Computed values

In experiments on GaAs (F-43m) at ambient pressure, the volume is 22.59 Å³/atom (diffraction). At the PET-OMat-S (machine-learned potential) level, GaAs (#194) (under 4 GPa pressure) shows a cell volume per atom of 18.8 Å³/atom.